C4H5ON4 (P21/c, Z = 4, 173 K, diffraction) by measurement -> unit cell volume 535.9 Å³
Cu2CoSn (Heusler, Fm-3m, 16 atoms per cell) by measurement -> unit cell volume 214.1 Å³
NpO2 (fluorite type, Fm-3m, 12 atoms per cell) by measurement -> unit cell volume 160.5 Å³
Cs2HgB9Se9 (P-1, Z = 2, diffraction) by measurement -> unit cell volume 1033 Å³